Calculated properties

Compound, Symmetry, Case, Functional, Remark, Result, measured
FeZn13, C2/m, "(110) surface, ending in Zn over 2 Zn", r²SCAN, -, local magnetic moment of the topmost Fe atoms 2.18 μB, -
ScV5Ge5, "C2/m, monoclinic", -, r²SCAN, -, bulk modulus 120 GPa, -
La2Ga2Sn3, "C2/m, monoclinic", -, "r2SCAN, quasi-harmonic to first order", -, "r²SCAN orientation-averaged coefficient of linear thermal expansion at 300 K 14.54 10⁻⁶/K; mean αL (r²SCAN, 300–1000 K) 15.1 10⁻⁶/K; thermodynamic Gruneisen parameter γth at T = 300 K from the r2SCAN meta-GGA 1.52; (∂P/∂T)_V at 300 K (r2SCAN) 2.25 MPa/K", -
Sc3PdO, "I4/mcm, tetragonal", -, r²SCAN, -, R at λ = 450 nm 42 %; R at λ = 550 nm 40 %; R at λ = 633 nm 43 %; R at λ = 650 nm 44 %, -
CoNi7Cu4, "P-3m1, trigonal", -, r²SCAN, -, zz component of the Co electric-field-gradient tensor in its principal axis system 2.77 ×10²¹ V/m²; Co quadrupolar asymmetry parameter ηQ 0.00; magnitude of the Co quadrupole coupling constant 28.1 MHz; highest-frequency Co NQR line 6.02 MHz, -
non-crystalline Si-Sr-Al-O (cation ratio Si:Sr:Al = 86:8:6), -, -, r2SCAN+rVV10, a learned potential made the glass; the cells have voids, harmonic vibrational heat capacity per unit mass at 500 K 0.903 J/(g K); harmonic vibrational heat capacity per unit mass at 600 K 0.961 J/(g K), -
CaMgGa, "Pmmn, orthorhombic", -, r²SCAN, -, formation energy -0.40 eV atom⁻¹, -
Li6B4O9, P21/c, -, r²SCAN, -, B 2p orbital occupancy per atom 1.1; band center ε_2p − E_VBM of occupied B states -4.63 eV; O 2p orbital occupancy per atom 5.1; band center ε_2p − E_VBM of occupied O states -2.66 eV, -
YbIn3, "Pm-3m, cubic", -, LDA, -, density of electronic states g(E) within roughly 0.2 eV on either side of the Fermi level 0.448 states/eV per atom; average band velocity magnitude at EF 9.609 10⁵ m/s, -
Ba2Ga2SiO7, P21, -, r²SCAN, without LO-TO splitting, top zone-centre optical mode 985 1/cm, -
perovskite NaMnF3, -, -, LAK, in its own antiferromagnetic order, net magnetic moment μ 0.00 μB/atom, -
Y3Cu2Al9, "Immm, orthorhombic", -, r²SCAN, -, "mean ε2 over 800–2500 nm (interband only, no Drude term) 43", -
Ag2MgSnS4, "P-42m, tetragonal", Sn_Mg, r2SCAN with HSE06 band edges, further charges may be stable, (+2/+1) thermodynamic transition level above the valence band edge 0.77 eV; (+2/+1) thermodynamic transition level below the conduction band edge 0.82 eV; (+1/0) thermodynamic transition level above the valence band edge 0.86 eV; (+1/0) thermodynamic transition level below the conduction band edge 0.74 eV, -
La3Pd3Cu2, "Cmcm, orthorhombic", -, r²SCAN, -, absorption cross section per unit volume of a small sphere in water from 400 to 700 nm 18 μm²/μm³; absorption cross section per unit volume of a small sphere in water from 700 to 1350 nm 5.7 μm²/μm³, -
Sr2BiScO6, P21/c, at 300 K, r²SCAN, -, lattice component of thermal conductivity (κl) 3.7 W m⁻¹ K⁻¹; phonon thermal conductivity of the isotopically pure crystal 3.7 W m⁻¹ K⁻¹; lattice thermal conductivity κL for 100 nm grains 2.5 W m⁻¹ K⁻¹; phonon thermal diffusivity Dph 1.5 mm²/s; CV per unit volume 2.47 MJ/(m³ K); heat-capacity-weighted phonon–phonon linewidth in per cent of frequency 2.8, -
La5Ga4, "C2/m, monoclinic", -, r²SCAN, -, ⟨V_Bader⟩(La) 27.5 Å3; ⟨V_Bader⟩(Ga) 30.0 Å3, -
K2Cd2TeO6, C2/m, -, r²SCAN, -, elastic stiffness constant C11 158 GPa; elastic stiffness constant C12 80.1 GPa; elastic stiffness constant C13 24.9 GPa; elastic stiffness constant C22 177 GPa; elastic stiffness constant C23 23.1 GPa; elastic stiffness constant C33 99.4 GPa, -
Ti2Pt9Sn, "P4/mmm, tetragonal", -, r²SCAN, -, free-carrier plasma frequency 1.88 eV; root-mean-square Fermi velocity 2.76 ×10⁵ m/s; ρ0λ product 41.5 ×10⁻¹⁶ Ω m²; lowest free-carrier plasma energy 1.67 eV; largest principal plasma frequency 1.98 eV; ρλ product along the best axis 37.5 ×10⁻¹⁶ Ω m², -
Pd4Sb, "P-1, triclinic", Sb-121 Mossbauer data, r²SCAN, -, Sb isomer shift relative to InSb 1.86 mm/s; Sb quadrupole coupling constant -2.37 mm/s; zz component of the Sb electric-field-gradient tensor in its principal axis system 5.40 ×10²¹ V/m²; Sb quadrupolar asymmetry parameter ηQ 0.63, -
NiPtCu, "Imm2, orthorhombic", -, r²SCAN, -, magnitude of the Cu quadrupole coupling constant 3.95 MHz; highest-frequency Cu NQR line 1.98 MHz, -
Sr3NiScO6, C2/c, -, r2SCAN+U, -, elastic stiffness constant C11 227 GPa; elastic stiffness constant C12 72.8 GPa; elastic stiffness constant C13 88.8 GPa; elastic stiffness constant C22 211 GPa; elastic stiffness constant C23 61.4 GPa; elastic stiffness constant C33 218 GPa, -
Y2MnB10, Pbam, -, r²SCAN, -, dNN(B–B) 1.66 Å; first-neighbor distance r(Mn–B) 2.11 Å; first-neighbor distance r(Y–B) 2.86 Å, -
FeNi8Au2, "C2/m, monoclinic", on the lattice of FeNi8Cu2, r²SCAN, -, net magnetic moment μ 0.72 μB/atom, -
wolframite-type MgMoO4, -, -, rMGGAC, -, strong-absorption edge at α = 10 × 10⁴ cm⁻¹ 3.390 eV; spectral reflectance at 589 nm 17.93 %; RI at 589 nm 2.469; extinction coefficient at 589 nm 0.000; RI at 193 nm 1.558; extinction coefficient at 193 nm 0.847, "MgMoO4 (C2/m): refractive index = 1.83 (powder, at 589 nm, middle principal value, grain immersion in white light)"
LiAgCdSnSe4, "I-4, tetragonal", temperature: 300, "Boltzmann equation in PET-MAD, on a structure that the potential relaxed and DFT didn't", -, "ratio of coherences' conductivity κC to total lattice thermal conductivity at 300 K (Boltzmann equation, machine-learned force field) 5.45 %; proportion of heat-carrying phonon scattering due to 4-phonon interactions at 300 K (Peierls-Boltzmann equation, machine-learning force field) 26.0 %; phonon MFP at 50% of cumulative κL at 300 K from the Boltzmann transport equation with an MLIP 58.6 nm; κ_lat (a axis, 300 K, MLIP-BTE) 1.41 W m⁻¹ K⁻¹; bb component of the lattice thermal conductivity tensor at 300 K (BTE with MLIP force constants) 1.41 W m⁻¹ K⁻¹; κL,c(300 K) from MLIP + phonon BTE 1.49 W m⁻¹ K⁻¹", -
Nb13Rh3, "Amm2, orthorhombic", -, SOGGA, -, density of electronic states g(E) within roughly 0.4 eV on either side of the Fermi level 0.849 states/eV per atom, -
Na2Ca2AsP, "P-4m2, tetragonal", -, r²SCAN, -, highest phonon frequency at q = 0 for the cell used in the calculation 254.1 1/cm; enthalpy of mixing ΔH_mix from the F-43m end members NaCaP and NaCaAs 1.888 meV per atom, -
CaCoPt4AuSn, P4/mmm, -, r²SCAN, -, max. atomic moment 2.07 μB; magnetic polarization J 0.00 T; absolute value of the spin polarization at EF 0.00 %; energy of the lowest non-ferromagnetic order relative to the ferromagnetic state -39 meV per magnetic atom, -
ZrGeO4, "Cmmm, orthorhombic", "+3% biaxial strain in the (001) plane, other dimensions held", GGA-PBEsol, doubtful, average electronic part of the relative permittivity 5.110; long-wavelength index of refraction (isotropic average) 2.260, -
CuZr2Se4, "Fd-3m, cubic", -, r²SCAN, -, interband imaginary permittivity ε″ at 3 eV 5.7; interband imaginary permittivity ε″ at 5 eV 9.0, -
C12H12B2F4N4O, "P2_1, monoclinic", -, r2SCAN+rVV10, -, first-neighbor distance r(H–N) 1.01 Å; first-neighbor distance r(C–H) 1.08 Å; first-neighbor distance r(C–O) 1.30 Å; first-neighbor distance r(C–N) 1.31 Å; first-neighbor distance r(B–F) 1.37 Å; dNN(C–C) 1.38 Å, -
Sr2ScAlO5, "Ima2, orthorhombic", -, r²SCAN, -, electron effective mass 0.57 mₑ, -